First-principles data

Calculations on Co9Si (space group R-3m) with r2SCAN meta-GGA yield a largest atomic moment of 2.08 μB, a magnetisation of 1.74 T, a size of the spin polarisation at Fermi level of 69 % and a lead of parallel spins over the best other order of 36 meV per magnetic atom.
With r²SCAN+U, we obtain for MgCrF5 (space group Immm) an energy above hull of 86 meV/atom and a density of 3.25 g/cm³.
With r2SCAN meta-GGA, we obtain for Y3Ag5 (space group P-62m) a mean Bader charge (Y) of 1.69 e and a mean Bader charge (Ag) of -1.01 e.
With r2SCAN meta-GGA, we obtain for TiRuRhSn (space group F-43m) a mean spins with what they induce (Ru) of 0.41 μB and a mean spins with what they induce (Rh) of 0.58 μB.
With HSE06 hybrid DFT, we obtain for Rb3TaTe4 (space group I-43m) a lattice constant a of 8.919 Å, a density of 4.437 g/cm³, a mean distance to the nearest neighbour of 3.000 Å, a shortest distance from Te to its first shell of neighbours of 2.615 Å and a longest distance from Te to its first shell of neighbours of 2.615 Å.
Calculations on Al6NP4As (space group P3m1) with HSE06 hybrid DFT yield a calculated smallest direct gap of 1.004 eV and a hole mass (harmonic mean over directions) of 0.364 m_e.
With r²SCAN+rVV10, we obtain for rhombohedral antimony a reflectance (450 nm) of 78 %, a reflectance (550 nm) of 75 %, a reflectance (633 nm) of 70 % and a reflectance (650 nm) of 70 %.
With r2SCAN meta-GGA, we obtain for CaRuO4 (space group P-1) a mean phonon frequency (Ca) of 198 cm-1, a mean phonon frequency (Ru) of 253 cm-1 and a mean phonon frequency (O) of 423 cm-1.
Calculations on RhPd4Au (space group C2/m) with r2SCAN meta-GGA yield a states at the Fermi level of 0.97 per eV per atom.
Calculations on CaFe2B6 (space group Immm) with r2SCAN meta-GGA yield a mean Bader basin volume (Ca) of 11.3 Å³, a mean Bader basin volume (Fe) of 9.2 Å³ and a mean Bader basin volume (B) of 8.4 Å³.
Calculations on Li substituting for Zn in TiZnIn2 (space group P4/mmm) (1 in 8) with GGA-PBEsol yield a density of states within about 0.4 eV of the Fermi level of 0.399 states/eV per atom.
With DFT-LDA, we obtain for wurtzite zinc oxide (-2.4% (10-10) biaxial strain) (remark: without LO-TO splitting) a top optical phonon of 560 cm-1. Measurements on ZnO (P63mc) find a highest zone-centre phonon of 552 cm⁻¹ (the silent B1 mode, at 10 K, by inelastic neutron scattering, on a single crystal).
With r2SCAN meta-GGA, we obtain for Ac2H4Te (space group R-3m) a field gradient Vzz (Ac) of 11.1 ×10²¹ V/m², a field gradient's asymmetry (Ac) of 0.00, a field gradient Vzz (Te) of 5.70 ×10²¹ V/m² and a field gradient's asymmetry (Te) of 0.00.
Calculations on NaPbBiS3 (space group P21/m) with r²SCAN+SOC yield a valence spin splitting of 0.00 meV, a valence spin splitting coefficient α of 0.00 eV Å, a conduction spin splitting of 0.00 meV and a conduction spin splitting coefficient α of 0.00 eV Å.
Calculations on ZnI2Cl (space group C2) with r²SCANh yield a static permittivity of 6.
Calculations on BeZnS2 (space group Pmn21) with GGA-PBEsol yield a mean electron mass of 0.39 m_e.